formula; symmetry; system; method; remark; result; experimental value
BaGaTeO6; P-31c; -; r2SCAN meta-GGA; -; Fermi-level DOS including spin-orbit effects 0.69 per eV per atom; -
K2Li2ZrO4; C2/m; -; HSE06 hybrid DFT; -; "calculated minimum vertical gap between the valence and conduction bands 5.42 eV; calculated band gap with SOC 5.33 eV"; -
TiY8B12CO2; P-3m1; -; r2SCAN meta-GGA; -; "modulus of elasticity in shear 148 GPa; tensile modulus 344 GPa"; -
antifluorite Li2O(111) on an aragonite-type LaBO3(011) substrate; -; -; r2SCAN+rVV10; -; "work of separation 1.30 J/m2; minimum interfacial distance 1.81 Å; interface dipole barrier -0.0637 eV"; -
Fe2Al3; P-3m1; -; DFT-LDA; -; "near-Fermi-level density of states (DOS, window half-width ≈ 0.4 eV) 0.919 states/eV per atom; maximum spin magnetic moment on a single atom 1.237 Bohr magnetons"; -
HfTeO5; C2/c; evaluated at temperature T = 600 K; r2SCAN meta-GGA; -; "lattice contribution to the thermal conductivity along a within one grain of size 100 nm 7.2 W/(m·K); lattice thermal conductivity κL of an individual 100 nm crystallite along the b axis 3.5 W/(m·K); c-axis lattice thermal conductivity of a single 100 nm grain 3.5 W/(m·K)"; -
Ta4CoP; I422; -; r2SCAN meta-GGA; -; bulk modulus B 246 GPa; -
β-MgPd3; Pm-3m; -; r2SCAN meta-GGA; -; "average second-order on-site IFC of Mg atoms 81 N/m; average second-order on-site IFC of Pd atoms 121 N/m"; -
CrBeKS3; Cmcm; -; r2SCAN meta-GGA; -; electron effective mass m* 1.00 m_0; -
SnAlGa14; P4/mmm; -; r2SCAN meta-GGA; -; "per-atom electron population of the occupied Sn(5s) states 1.4; occupied Sn 5s band center relative to the Fermi level -6.58 eV; per-atom electron population of the occupied Sn(5p) states 2.2; occupied Sn 5p band center relative to the Fermi level -4.20 eV"; -
SnY2; P-62m; -; r2SCAN meta-GGA; -; "magnetization 0.26 T; spin polarization at the Fermi level 81 %"; -
PtNi7; R-3m; -; r2SCAN meta-GGA; the magnetic order is undecided; magnetic moment per atom 0.00 Bohr magnetons per atom; -
Al3MgBa; I-4m2; -; r2SCAN meta-GGA; -; "electric field gradient Vzz at Ba 4.74 ×10²¹ V/m²; asymmetry parameter of the electric field gradient at Ba 0.00; magnitude of the Ba quadrupole coupling constant 27.1 MHz; highest ν_NQR(Ba) 13.5 MHz; electric field gradient Vzz at Mg -1.24 ×10²¹ V/m²; asymmetry parameter of the electric field gradient at Mg 0.00"; -
monoclinic Cu2SiS3; Cc; -; r2SCAN meta-GGA; -; calculated energy gap 1.61 eV; band gap 2.56 eV (powder)
VLiCs2Se4; Fddd; -; r2SCAN+rVV10; -; electron effective mass m* 1.90 m_0; -
Co2MnB4; Immm; -; r2SCAN meta-GGA; -; energetic preference for ferromagnetism over the lowest-lying alternative ordering -82 meV per magnetic atom; -
Co4Rh; I4/m; -; GGA-PBEsol; -; "near-Fermi-level density of states (DOS, window half-width ≈ 0.4 eV) 1.336 states/eV per atom; spin polarization around the Fermi energy -36.90 %; maximum spin magnetic moment on a single atom 1.702 Bohr magnetons"; -
Ce3Ba2S8; C2/m; -; r2SCAN+rVV10 shifted to the HSE06 gap; -; "refractive index at 589 nm normal to the bc plane 2.54; real part of the refractive index for E ∥ c at 589 nm 2.77; refractive index at 589 nm for light polarized along b 2.88"; -
Sn2Zr; Fddd; -; r2SCAN meta-GGA; -; bulk modulus B 95 GPa; -
Sn3Pd12Y; P4/mmm; -; r2SCAN meta-GGA; -; "nearest-neighbour Pd–Sn distance 2.81 Å; Pd–Pd nearest-neighbor distance 2.82 Å; nearest-neighbour Y–Pd distance 2.85 Å"; -
Mg5SeS4; I4/mmm; selenium-on-sulfur antisite, on the 4e position, fractional coordinates 0, 0, 0.1; r2SCAN with HSE06 band edges; -; "transition level ε(+/0) measured from the VBM 0.18 eV; transition level ε(+/0) measured down from the CBM 3.33 eV"; -
CrPd6Zn; P4/mmm; spins 120° spiral; AM05; -; magnetic moment per atom 0.00 Bohr magnetons per atom; -
Mg2NiGa; P63/mmc; -; r2SCAN meta-GGA; -; "11 component of the elastic stiffness tensor in Voigt notation 158 GPa; 12 component of the elastic stiffness tensor in Voigt notation 71.8 GPa; 13 component of the elastic stiffness tensor in Voigt notation 40.5 GPa; 33 component of the elastic stiffness tensor in Voigt notation 95.9 GPa; 44 component of the elastic stiffness tensor in Voigt notation 58.1 GPa"; -
SbPO4; P21/m; -; r2SCAN+rVV10 shifted to the HSE06 gap; -; "n at 589 nm along the indicatrix axis 36° from the crystallographic c axis 1.81; refractive index at 589 nm for light polarized along b 1.93; refractive index n at 41° from [100] (λ = 589 nm) 1.93"; -
ScNaSeTe; I212121; -; MN12-SX; -; calculated energy gap 2.89 eV; -
AuF2; Cmce; -; HSE06 hybrid DFT; -; size of the largest magnetic moment inside any gold atomic sphere 0.56 Bohr magnetons; -
Y2NpN4; Pbam; -; r2SCAN meta-GGA; -; "nearest-neighbour Np–N distance 2.02 Å; nearest-neighbour Y–N distance 2.33 Å"; -
A-site-ordered perovskite Co2LaBaO6; -; -; r2SCAN+U; metallic, and in good metals electrons carry most of the heat; "electronic contribution to the thermal conductivity (WF law, PBEsol, 300 K) 19 W/(m·K); bulk/shear modulus ratio 1.98; longitudinal wave velocity 6.46 km s⁻¹; transverse wave speed cT 3.55 km s⁻¹; vm 3.96 km s⁻¹; TD 515 K; κ_min 1.4 W/(m·K)"; -
Sr4As2O; I4/mmm; oxygen-site nitrogen; r2SCAN+rVV10 with HSE06 band edges; further charges may be stable; "transition level ε(0/-) measured from the VBM 0.45 eV; transition level ε(0/-) measured down from the CBM 1.38 eV"; -
Au2Cu3La3; Cmcm; -; r2SCAN meta-GGA; -; "energy width ΔE of the hyperbolic window 0.00 eV; mean imaginary dielectric constant ε₂ due to interband transitions at wavelengths of 800 to 2500 nm 50"; -
C16H23N3O6; P1; -; r2SCAN+rVV10; -; "ΔE_hull 189 meV atom⁻¹; cohesive energy of the solid 4.66 eV per atom; crystal density 1.46 g/cc"; -
PdSe(100) surface; P42/m; top layer 2 Se, then Pd; r2SCAN meta-GGA; -; workfunction 5.89 eV; -